Formula	Space group	System	lab value	Theory	Remark	Smaller of the magnetic-ion shares of the valence and conduction band edge states in DMFT, taken as 0 when no gap exists or a wide band sets it [%]	Electronic heat capacity coefficient by DMFT [mJ/(mol K²)]
CoInSn	Pnma, No. 62	-	-	PBEsol+DMFT at 600 K with a fixed double counting	-	0.00	7.89
Sc$_{5}$Ni$_{2}$Bi	I4/mcm, No. 140	-	-	PBEsol+DMFT at 600 K with a fixed double counting	-	0.00	28.32
Ti$_{6}$Mn$_{5}$Ir	Immm, No. 71	-	-	PBEsol+DMFT at 600 K with a fixed double counting	-	0.00	35
Nb2GaC MAX phase	P63/mmc	-	-	PBEsol+DMFT at 600 K with a fixed double counting	-	0.00	4.52
TaCoNi$_{2}$	Amm2, No. 38	-	-	r2SCAN+DMFT at 600 K with a fixed double counting	-	0.00	3.48
NiSbAs	P2$_{1}$3, No. 198	double counting: fixed, bands: r2scan, kelvin: 600	-	r2SCAN+DMFT at 600 K with a fixed double counting	-	0.00	2.07
Er$_{6}$MnTe$_{2}$	P$\bar{6}$2m, No. 189	-	-	r2SCAN+DMFT at 600 K with a fixed double counting	4f levels left out	0.00	24.84
Y2Fe3CoSi4	P-4m2	double counting: fixed, bands: r2scan, kelvin: 600	-	r2SCAN+DMFT at 600 K with a fixed double counting	-	0.00	36
FeCo2Al8	Immm	-	-	PBEsol+DMFT at 600 K with a fixed double counting	-	0.00	17.2
CaYNi	Cmcm, No. 63	-	-	r2SCAN+DMFT at 600 K with a fixed double counting	-	0.00	5.13
Ti$_{4}$AlSb$_{2}$	I4/mcm, No. 140	-	-	r2SCAN+DMFT at 600 K with a fixed double counting	-	0.00	32.62
LiIrSn$_{4}$	I4/mcm, No. 140	-	-	PBEsol+DMFT at 600 K with a fixed double counting	-	0.00	3.90
Ti$_{4}$Mn$_{4}$N	P4/mmm, No. 123	-	-	r2SCAN+DMFT at 600 K with a fixed double counting	-	0.00	24.3
LuCoTl$_{2}$	Pmma, No. 51	double counting: fixed, bands: r2scan, kelvin: 600	-	r2SCAN+DMFT at 600 K with a fixed double counting	-	0.00	19.2
Co$_{2}$Al$_{3}$	I4/mmm, No. 139	-	-	PBEsol+DMFT at 600 K with a fixed double counting	-	0.00	20.10
ZrTi$_{3}$Mn$_{6}$Co$_{2}$	P3m1, No. 156	double counting: fixed, bands: pbesol, kelvin: 600	-	PBEsol+DMFT at 600 K with a fixed double counting	-	0.00	142
Cr$_{3}$B$_{4}$	Immm, No. 71	-	-	r2SCAN+DMFT at 600 K with a fixed double counting	-	0.00	18.9
Ba$_{2}$V$_{2}$O$_{5}$	P4/mmm, No. 123	-	-	PBEsol+DMFT at 600 K	-	0.00	47.7
Ti$_{4}$MnGaAl$_{2}$	Pmmm, No. 47	double counting: fixed, bands: r2scan, kelvin: 600	-	r2SCAN+DMFT at 600 K with a fixed double counting	-	0.00	38.4
TiNbB$_{3}$	Cmcm, No. 63	-	-	r2SCAN+DMFT at 600 K with a fixed double counting	-	0.00	1.70
CoNi	P$\bar{6}$m2, No. 187	-	-	PBEsol+DMFT at 600 K with a fixed double counting	-	0.00	37.6
TaMn	R-3m	-	-	r2SCAN+DMFT at 600 K with a fixed double counting	-	0.00	11.6
Ti3C2N	Immm	-	-	PBEsol+DMFT at 600 K with a fixed double counting	-	0.00	3.90
Ti$_{6}$Sn$_{5}$	P6$_{3}$/mmc, No. 194	double counting: fixed, bands: r2scan, kelvin: 600	Ti6Sn5 (P63/mmc): Sommerfeld coefficient = 40 mJ/(mol K²) (at a low temperature, from the heat capacity)	r2SCAN+DMFT at 600 K with a fixed double counting	-	0.00	32
Ba2NiZn	Amm2	double counting: fixed, bands: pbesol, kelvin: 600	-	PBEsol+DMFT at 600 K with a fixed double counting	-	0.00	7.00
TiTe	P63/mmc	double counting: fixed, bands: r2scan, kelvin: 600	-	r2SCAN+DMFT at 600 K with a fixed double counting	-	0.00	14.6
Y$_{3}$Ni$_{2}$Si$_{2}$	Pbcm, No. 57	double counting: fixed, bands: r2scan, kelvin: 600	-	r2SCAN+DMFT at 600 K with a fixed double counting	-	0.00	14.49
ScHf4NbSi4	P4/m	-	-	r2SCAN+DMFT at 600 K with a fixed double counting	-	0.00	19.14
ScCoSn	Pnma, No. 62	-	-	r2SCAN+DMFT at 600 K with a fixed double counting	-	0.00	4.83
TiPdSi	Pnma	-	-	r2SCAN+DMFT at 600 K with a fixed double counting	-	0.00	0.81
Ti$_{4}$BeN$_{2}$	Cmcm, No. 63	-	-	PBEsol+DMFT at 600 K with a fixed double counting	-	0.00	7.42
V5Rh3	P-4m2	double counting: fixed, bands: pbesol, kelvin: 600	-	PBEsol+DMFT at 600 K with a fixed double counting	-	0.00	38.4